Calculated properties

LAK gives paraelectric lithium tantalate (applied [0001]–[1-100] shear of +4.5%) a calculated smallest direct gap of 4.017 eV. Experimentally, unstrained LiTaO3 (R3c) has a smallest direct gap of 4.9 eV (298 K).

r2SCAN+rVV10 gives C16H14N4 (P21/c, monoclinic) a volume of 9.3 Å³/atom.

r²SCAN gives Tc5Si3 (P63/mcm, hexagonal) a density of 8.89 g/cm³, an energy above competing phases of 37 meV/atom, a cohesive energy of 6.08 eV/atom and a states at Fermi level of 0.68 per eV per atom. In the lab, Tc5Si3 (phase not stated) shows a density of 8.968 g/cm³ (X-ray).

Boltzmann equation in r2SCAN+rVV10, with Ag's mass set to 63.5 predicts that GaInAg2Te4 (I-4, tetragonal) (temperature: 300, mass of: Ag, mass: 63.5) has a share of the lattice thermal conductivity that is tunnelling between modes at 300 K by the Boltzmann equation in r2SCAN, with one element's mass changed of 5.11 %, a share of the heat-carrying phonons' scattering that is by four-phonon collisions at 300 K by the Boltzmann equation in r2SCAN, with one element's mass changed of 28.2 %, a free path beyond which half of the heat is carried at 300 K by the Boltzmann equation in r2SCAN, with one element's mass changed of 46.8 nm, a lattice thermal conductivity along a at 300 K by the Boltzmann equation in r2SCAN, with one element's mass changed of 1.89 W/(m K), a lattice thermal conductivity along b at 300 K by the Boltzmann equation in r2SCAN, with one element's mass changed of 1.89 W/(m K) and a lattice thermal conductivity along c at 300 K by the Boltzmann equation in r2SCAN, with one element's mass changed of 1.74 W/(m K).

PET-OMAD-S (machine-learned potential) predicts that Ni2Sc2S7 (Fd-3m, cubic) (remark: without LO-TO splitting) has a top optical phonon of 376 cm-1.

r2SCAN + spin-orbit coupling gives Ir3Co (Pm-3m, cubic) a magnetic anisotropy constant of 6.17 MJ/m³ and a magnetic anisotropy energy of 2.1 meV per magnetic atom.

r²SCAN predicts that NbCoPb (F-43m) has a calculated band gap of 1.08 eV.

r²SCAN predicts that Fe2TlSe2 (I4/mmm) (remark: doubtful: the cell's symmetry or starting geometry may have kept it from a lower structure) has a lattice constant a of 3.836 Å and a lattice constant c of 14.72 Å. As measured, Fe2TlSe2 (I4/mmm) has a = 3.89, c = 14 Å.

HSE06 + spin-orbit coupling predicts that Ge5As2Te8 (P-3m1) has an electron mass in the lightest direction of 0.37 m_e, an electron mass in the heaviest direction of 7.7 m_e, an electron density of states mass of 1.0 m_e, an effective density of conduction states at 300 K of 2.6e+19 per cm³, a hole mass of 0.11 m_e and a hole mass in the lightest direction of 0.074 m_e.

HSE gives SnC (P42/mnm) (+0.5% uniaxial strain along [001]) (remark: doubtful: the pseudopotential, basis or grid may have caused an error) a calculated smallest direct gap of 2.533 eV.

HSE gives Se on Sn's site in Al4SnSe7 (Pc) (remark: further charges may be stable) a transition level above valence band (+2/+1) of 0.38 eV, a transition level below conduction band (+2/+1) of 2.83 eV, a transition level above valence band (+1/0) of 0.61 eV, a transition level below conduction band (+1/0) of 2.60 eV, a transition level above valence band (0/-2) of 1.51 eV and a transition level below conduction band (0/-2) of 1.70 eV.

HSE06 + spin-orbit coupling predicts that AuAsO3 (C2/m) has a undoped Seebeck coefficient (best conducting, 300 K) of -242 μV/K, a undoped Seebeck coefficient (best conducting, 600 K) of -152 μV/K, a undoped Seebeck coefficient (best conducting, 900 K) of -127 μV/K, a undoped Seebeck coefficient (second, 300 K) of -132 μV/K, a undoped Seebeck coefficient (second, 600 K) of -77 μV/K and a undoped Seebeck coefficient (second, 900 K) of -56 μV/K.

r2SCAN+rVV10 predicts that 2H-molybdenum diselenide (P63/mmc, hexagonal) (for T = 300 K) has a lattice thermal conductivity of 33 W/(m K), an isotopically pure lattice thermal conductivity of 36 W/(m K), a lattice thermal conductivity in 100 nm grains of 14 W/(m K), a lattice thermal diffusivity of 18 mm²/s, an isochoric heat capacity of 1.82 MJ/(m³ K) and a heat capacity weighted anharmonic linewidth percent of frequency of 0.33. As measured, it has a thermal conductivity of 2.5 W/(m K) (along c, 295 K, time-domain thermoreflectance).

r²SCAN gives Sn2Pd3P (Cmc21, orthorhombic) a mean Bader basin volume (Pd) of 17.6 Å³, a mean Bader basin volume (Sn) of 20.3 Å³ and a mean Bader basin volume (P) of 15.8 Å³.

r²SCAN predicts that Au8Pt4Ca (I4/mmm, tetragonal) has a field gradient Vzz (Ca) of 1.54 ×10²¹ V/m², a field gradient's asymmetry (Ca) of 0.00, a quadrupole coupling size (Ca) of 1.52 MHz and a highest NQR line (Ca) of 0.325 MHz.

HSE gives ZrHfP2S2 (Imm2, orthorhombic) a calculated band gap of 0.00 eV.

r²SCAN predicts that NiTa2As (Amm2, orthorhombic) has a unscreened plasma energy of free electrons of 3.65 eV, a least unscreened plasma energy over polarisations of 3.45 eV, a lowest plasmon of 21.15 eV, a sunlight absorbed by an opaque piece of 46 %, a daylight through a 10 nm film of 20 % and a width of hyperbolic range of 0.00 eV.

r2SCAN+D3(BJ) gives C10H2I2O2S2 (P21/c) (at 4.5 GPa) a longest distance from O to its first shell of neighbours of 1.228 Å and a change in volume of -18.11 %.

r²SCAN predicts that Mo5Ta (P4/mmm, tetragonal) has a permittivity at 633 nm (ε1) of 0.41 and a permittivity at 633 nm (ε2) of 27.

r²SCAN gives CsLiBaP2O7 (P21/c) an elastic constant (C44) of 25.2 GPa, an elastic constant (C55) of 18.9 GPa, an elastic constant (C66) of 12.3 GPa, an elastic constant (C15) of -0.9 GPa, an elastic constant (C25) of 3.2 GPa and an elastic constant (C35) of 3.4 GPa.

r²SCAN gives Pa4BaO10 (R-3m, rhombohedral) a volume of 14.3 Å³/atom.

r²SCAN predicts that Al2Rb2Si3O10 (Fdd2, orthorhombic) has a vibrational free energy (50 K) of 87 meV/atom, a vibrational free energy (100 K) of 85 meV/atom, a vibrational free energy (200 K) of 74 meV/atom, a vibrational free energy (298 K) of 57 meV/atom, a vibrational free energy (600 K) of -27 meV/atom and a vibrational free energy (1000 K) of -189 meV/atom.

r²SCAN predicts that hole self-trapping in K2ZrB2O6 (R-3m, rhombohedral) has a trapping energy of 0.45 eV, a level above valence band of 1.56 eV, a distortion energy of 1.11 eV and a hopping barrier of 0.22 eV.

r2SCAN+rVV10 gives NpCsTe2 (R-3m, rhombohedral) a calculated least direct gap of 0.90 eV and a calculated band gap with spin-orbit coupling of 0.32 eV.

r²SCAN predicts that Mn6Ba2Li2P4OSe2 (I4/mmm, tetragonal) has a volume of 19.5 Å³/atom.

r²SCAN gives Pt2Ge3 (P21/m, monoclinic) an electrons per atom (filled shells, Pt 5d) of 8.9, a band centre from the Fermi level (filled shells, Pt 5d) of -4.16 eV, an electrons per atom (filled shells, Ge 4s) of 1.5, a band centre from the Fermi level (filled shells, Ge 4s) of -8.82 eV, an electrons per atom (filled shells, Ge 4p) of 2.6 and a band centre from the Fermi level (filled shells, Ge 4p) of -3.92 eV.

r²SCAN predicts that the (0001) CuPtBa6 surface (R-3, rhombohedral) has a surface energy of 0.39 J/m2.

GGA-PBEsol gives Cs2AgInCl6 double perovskite (Fm-3m) a volume of 28.0 Å³/atom. Measurements on it find a volume of 28.68 Å³/atom (213 K, diffraction).

r2SCAN+rVV10 gives AgBSe2 (C2/c, monoclinic) a field gradient Vzz (Ag) of -11.0 ×10²¹ V/m², a field gradient's asymmetry (Ag) of 0.10, a field gradient Vzz (B) of -0.117 ×10²¹ V/m², a field gradient's asymmetry (B) of 0.11, a quadrupole coupling size (B) of 0.115 MHz and a highest NQR line (B) of 0.058 MHz.

r2SCAN+rVV10 shifted to the HSE06 gap predicts that AgSbS2 (P21/m) has a calculated onset above band gap of 0.37 eV, an onset of direct absorption at 10 per μm of 2.26 eV, a direct absorption at 589 nm of 6.9 per μm and an efficiency of an ideal solar cell 0.5 μm thick by direct absorption of 20.7 %.

r²SCAN gives ErPt2Si2 (P4/nmm) a states at the Fermi level of 0.43 per eV per atom.

PET-OMat-S (machine-learned potential) gives CdCuAgGeSe4 (I-4, tetragonal) a lowest optical phonon at the zone centre (negative if imaginary) of 36.30 cm⁻¹, a mean lattice thermal conductivity at 300 K of 1.373 W/(m K), a lattice thermal conductivity across the c axis at 300 K of 1.463 W/(m K), a lattice thermal conductivity along the c axis at 300 K of 1.192 W/(m K) and a mean lattice thermal conductivity at 300 K with a single isotope of each element of 1.380 W/(m K).